Compound & Space group & System & expt. & Functional & Remark & Result \\
\hline
Sr-Ca-Pd-Al compound SrCaPd2Al6 & Amm2 & - & - & PET-OMat-S (machine-learned potential) & - & volume 20.6 Å³ per atom \\
Y4TlS2 & Cmcm & - & - & r2SCAN, with independent particles & - & thin-film extinction coefficient (k) at λ = 365 nm 1.81; refractive index n of the film at 365 nm 2.01 \\
non-crystalline Ta-W-Ge-O (cation ratio Ta:W:Ge = 56:25:19) & - & - & - & r2SCAN with HSE06's shift & a learned potential made the glass & computed E_Tauc 4.367 eV; refractive index at 633 nm 1.975 \\
Yb2O2Te & P-3m1 & at p = 3 GPa & - & PBEsol & doubtful: two programs disagree under PBEsol; 4f levels left out & computed energy band gap 0.19 eV \\
Nb-W-Mo compound Nb2WMo & P4/mmm & (110)-oriented surface, 4.5 Å thin film & - & HSE06 & doubtful: it includes the strain energy of another functional's geometry & surface energy σ 3.03 J/m² \\
lead titanium oxide PbTi2O5 & Pmmn & - & - & r2SCAN & - & volume 13.8 Å³ per atom \\
potassium magnesium plutonium chloride K3Mg2PuCl9 & C2/m & - & - & r2SCAN+rVV10 & - & minimum Mg–Cl interatomic distance 2.44 Å; minimum Pu–Cl interatomic distance 2.78 Å; minimum K–Cl interatomic distance 3.34 Å \\
pyrochlore Sc2Ge2O7 & - & - & - & r2SCAN for the defects, against the other code's G0W0 band edges & - & p-type Fermi-level pinning energy relative to the G₀W₀ valence band maximum 2.02 eV; n-type Fermi-level limit below the G₀W₀ conduction band edge 2.03 eV \\
Ba-Mg-Co-Ga compound BaMgCoGa2 & P4/mmm & - & - & r2SCAN & - & compression modulus 59 GPa \\
Mg-Au-Ga-Hg compound Mg4Au4GaHg3 & P-43m & - & - & AM05 & doubtful & DOS within ~0.4 eV of EF 0.419 states/eV per atom \\
K3SbS3 & P2_13 & - & - & r2SCAN+rVV10 & - & compression modulus 19 GPa \\
Li-Nb-Pt-Hg compound LiNbPtHg & F-43m & - & - & PBEsol & without LO-TO splitting & highest-frequency Γ mode without LO–TO splitting 384 cm^-1 \\
Sc-Mg-Pd-Ga compound ScMgPd2Ga2 & P-3m1 & - & - & r2SCAN & - & Fermi-level DOS projected onto Sc 3d orbitals (per eV per Sc atom) 0.83; Fermi-level DOS projected onto Pd 4d orbitals (per eV per Pd atom) 0.21; Fermi-level DOS projected onto Ga 4s orbitals (per eV per Ga atom) 0.049; Fermi-level DOS projected onto Ga 4p orbitals (per eV per Ga atom) 0.53 \\
Ca3GeO & Pnma & - & - & HSE06 + SOC & - & intrinsic c-axis thermopower at 900 K 22 μV K⁻¹ \\
yttrium aluminum silicide Y2AlSi2 & Immm & - & - & HISS & - & lowest Γ-point phonon frequency excluding acoustic modes (imaginary reported as negative) 155.9 cm^-1 \\
molybdenum oxide MoO3 & Pc & - & - & r2SCAN+rVV10 and r2SCAN & - & position of the strongest infrared absorption band 601 cm^-1; band strength A of the most intense IR absorption 2067 km/mol; infrared intensity sum 7534 km/mol; wavenumber of the highest-lying longitudinal polar phonon 1022 cm^-1 \\
TbSF & P4/nmm & mobile electrons & - & HSE06 & - & maximum S²σ/τ at 300 K 3.0 ×10¹⁰ W/(m K² s); maximum S²σ/τ at 600 K 8.4 ×10¹⁰ W/(m K² s); maximum S²σ/τ at 900 K 15 ×10¹⁰ W/(m K² s) \\
Ag2Te4O11 & P-1 & mobile electrons & - & HSE06 + SOC & - & maximum S²σ/τ at 300 K 9.4 ×10¹⁰ W/(m K² s); maximum S²σ/τ at 600 K 15 ×10¹⁰ W/(m K² s); maximum S²σ/τ at 900 K 16 ×10¹⁰ W/(m K² s) \\
HfTi2 & P6/mmm & - & - & r2SCAN & - & electric field gradient Vzz at Hf 3.58 ×10²¹ V/m²; (Vxx − Vyy)/Vzz at the Hf site 0.00; magnitude of the Hf quadrupole coupling constant 292 MHz; highest Hf NQR frequency 62.5 MHz; electric field gradient Vzz at Ti 0.18 ×10²¹ V/m²; (Vxx − Vyy)/Vzz at the Ti site 0.00 \\
hexagonal Ru(10-10)/orthorhombic Cs2P3(111) & - & - & - & r2SCAN+rVV10 & this method failed a lab check: work of separation & ideal work of separation 1.66 J/m² \\
PrNdO2Br2 & P4mm & - & - & r2SCAN+rVV10 & - & average electron effective mass 0.50 m_0 \\
rock-salt CaSe & Fm-3m & - & band gap 3.85 eV & BEEF-vdW & - & computed energy band gap 2.29 eV \\
Ta-Cu compound Ta4Cu3 & P6/mmm & - & - & HSE06 & - & computed energy band gap 0.00 eV \\
LiNbO2 & R3m & - & - & r2SCAN & - & position of the strongest infrared absorption band 448 cm^-1; band strength A of the most intense IR absorption 1076 km/mol; infrared intensity sum 2060 km/mol; wavenumber of the highest-lying longitudinal polar phonon 729 cm^-1 \\
gamma-TaON & - & - & - & r2SCAN & - & electron effective mass along b 0.63 m_0; me* (21° from c*) 1.4 m_0; electron effective mass in a direction tilted 21 degrees from the a axis 5.4 m_0 \\
titanium zinc nitride Ti2ZnN & Cmcm & - & - & r2SCAN & - & compression modulus 164 GPa \\
Sr2AgSbO6 & P2_1/c & - & - & r2SCAN & - & specific heat capacity at constant volume cV (T = 298 K) 0.398 kJ/(kg K) \\
Zn4SSe3 & I-42m & uniaxially strained by +2% along [001] & - & LDA & - & strain energy 1.442 meV per atom; σ (uniaxial, tension positive) 1.105 GPa \\
BiNbSb2Te6 & P1 & - & - & r2SCAN+rVV10 & - & formation energy from the elements -0.26 eV atom⁻¹ \\
Fe4Co5 & I4/mmm & - & - & r2SCAN & - & largest site-resolved magnetic moment 2.96 μB; magnetization 2.36 T; abs((N_↑ − N_↓)/(N_↑ + N_↓)) at EF 58 %; magnetic energy difference ΔE = E_other − EFM (lowest-energy other order) 225 meV per magnetic atom \\
chalcopyrite ZnSnSb2(110) on top of chalcopyrite AgInTe2(110) & - & - & - & r2SCAN+rVV10 with dielectric-dependent hybrid r2SCAN band edges & not checked against measurements & barrier height for holes going from ZnSnSb2 to AgInTe2 0.56 eV; barrier height for electrons going from AgInTe2 to ZnSnSb2 -0.05 eV \\
Mn2FeSn & Imm2 & 119Sn Mössbauer spectrum & - & r2SCAN & - & Sn isomer shift relative to CaSnO3 or SnO2 1.43 mm/s; Mössbauer quadrupole splitting of tin -0.21 mm/s; electric field gradient Vzz at Sn 2.53 ×10²¹ V/m²; (Vxx − Vyy)/Vzz at the Sn site 0.11 \\